Actinium (Ac) has a first ionization energy of 519 kJ/mol. The measured first ionization energy of cesium (Cs) is 376 kJ/mol. The first ionization energy of thallium (Tl) is 589 kJ/mol. Strontium (Sr) has a first ionization energy of 549 kJ/mol. The first ionization energy of the Cm atom is 578 kJ/mol. The first ionization energy of the platinum (Pt) atom is 864 kJ/mol.